Computed values

Within HISS+SOC, the (10-11) surface plane of Os2SrO6 (P-31m) (10.2 Å thick film) (remark: doubtful: it includes the strain energy of another functional's geometry) is found to have a surface energy of 0.43 J m-2.
ZnAg2Ca (Pnma) was studied in r2SCAN meta-GGA, where its reflectance (λ = 450 nm) equals 66 %, its reflectance (λ = 550 nm) equals 73 %, its reflectance (λ = 633 nm) equals 75 % and its reflectance (λ = 650 nm) equals 75 %.
MoK2Cl4Br2 (I4/mmm) was studied in HSE06 hybrid DFT, where its atomic volume equals 30.0 Å3/atom.
Nb3Cl8 (P-3m1) was studied in r2SCAN+rVV10, where its energy separation to the next valence band of the same spin equals 0.88 eV.
Hg2CuSrF8 (P-1) was studied in r2SCAN+U, where its formation energy from the elements equals -2.31 eV/atom.
LaGdO2 (C2/m) was studied in WC, where its DOS near EF (about ±0.4 eV) equals 0.511 states/eV per atom, its spin polarization ratio near the Fermi energy equals -27.94 % and its maximum local spin moment equals 6.821 μ_B.
Ga2ZnRh6Hf3 (Immm) was studied in PET-MAD-S 1.6 (machine-learned potential) (remark: doubtful: the cell is unstable against strain in DFT), where its Voigt–Reuss–Hill shear modulus equals 45.64 GPa, its Hill-averaged Young's modulus equals 126.2 GPa, its ν_VRH equals 0.383, its polycrystalline P-wave velocity equals 4.419 km/s, its aggregate shear-wave velocity VS equals 1.926 km/s and its Debye temperature ΘD from the average sound velocity equals 261.0 K.
Sr2FeInO5 (Cmc21) was studied in r2SCAN+U, where its energy above the ground-state hull equals 42 meV per atom and its density ρ equals 5.72 g/cc.
Within r2SCAN meta-GGA, Au4Ag7Sb (C2/m) is found to have a volume-normalised absorption cross-section of a small spherical particle in water over 400–700 nm of 25 μm²/μm³ and a volume-normalised absorption cross-section of a small spherical particle in water over 700–1350 nm of 2.5 μm²/μm³.
Within r2SCAN meta-GGA, Ni3Ta (P6_3/mmc) is found to have an atomic volume of 12.0 Å3/atom. In the lab, Ni3Ta (Pmmn) shows a volume of 12.22 Å³/atom (diffraction).
Within r2SCAN+U, VInMgO4 (C2/m) is found to have a net spin moment of 0.00 μB per atom.
AgPdV3 (I4mm) was studied in r2SCAN meta-GGA, where its partial DOS of V 3d states at EF per eV and V atom equals 0.93, its partial DOS of Pd 4d states at EF per eV and Pd atom equals 0.29 and its partial DOS of Ag 4d states at EF per eV and Ag atom equals 0.071.